Simulation summary

crystal, symmetry, functional, result, experiment
SnSiO4, I-4, PET-OMAD-S (machine-learned potential), frequency of the lowest Γ-point optical mode (negative values denote imaginary frequencies) 131.8 cm⁻¹; linear CTE α_avg (300 K) 6.465 ppm/K; mode-averaged Grüneisen parameter at T = 300 K 0.237; C_p at 300 K 103.02 J/(mol K); entropy at 298.15 K 119.10 J/(mol K), -
copper(I) bromide (CuBr), P6_3mc, PET-OMAD-S (machine-learned potential), frequency of the lowest Γ-point optical mode (negative values denote imaginary frequencies) 29.24 cm⁻¹; linear CTE α_avg (300 K) 19.35 ppm/K; basal-plane linear expansion coefficient α_⊥ at 300 K 29.79 ppm/K; c-axis coefficient of thermal expansion (CTE) at 300 K -1.522 ppm/K; mode-averaged Grüneisen parameter at T = 300 K 1.699; C_p at 300 K 49.82 J/(mol K), "CuBr (F-43m): linear thermal expansion coefficient = 15.4 10⁻⁶/K (300 K), linear thermal expansion coefficient = 15.4 10⁻⁶/K (300 K), heat capacity = 54.77 J/(mol K) (298 K)"